KAs$_{4}$O$_{6}$I (space group P6/mmm)
functional: HSE06 hybrid DFT
calculated band gap E$_{g}$: 3.63 eV

rutile tin dioxide (space group P4$_{2}$/mnm), (001)-plane biaxial strain: +4.5%
functional: GW (G0W0 from PBE)
calculated band gap E$_{g}$: 1.81 eV
measured: unstrained SnO2 (rutile, P42/mnm): band gap = 3.7 eV

orthorhombic strontium hydride
functional: HSE06 hybrid DFT
calculated band gap E$_{g}$: 4.15 eV

CaPb$_{4}$(PO$_{4}$)$_{3}$(OH) (space group P6$_{3}$)
functional: HSE06 hybrid DFT
calculated band gap E$_{g}$: 5.21 eV

Sr$_{2}$Eu$_{2}$Sb$_{2}$O (space group I4/mmm)
functional: r²SCAN+rVV10
calculated band gap E$_{g}$: 0.00 eV

K$_{2}$ZrP$_{2}$ (space group Ibam)
functional: DFT (PBE)
calculated band gap E$_{g}$: 0.85 eV

γ-gallium selenide (space group R3m)
functional: HSE06 hybrid DFT
calculated band gap E$_{g}$: 1.85 eV
measured: band gap = 2.01 eV (295 K, photoluminescence peak)

RbIBr2 (space group R-3m)
functional: DD-r²SCANH with spin-orbit coupling
calculated band gap E$_{g}$: 3.51 eV

NiMnRh$_{2}$O$_{6}$ (space group R3)
functional: r²SCAN+U
calculated band gap E$_{g}$: 0.24 eV

cesium hexafluoroantimonate (space group P$\bar{3}$1c)
functional: r2SCAN meta-GGA
calculated band gap E$_{g}$: 6.59 eV

Sr2FeO3Cl (space group P4/nmm)
functional: DFT (PBE)
calculated band gap E$_{g}$: 1.15 eV

HfZrTi$_{2}$O$_{8}$ (space group Pm)
functional: HSE06 hybrid DFT
calculated band gap E$_{g}$: 4.49 eV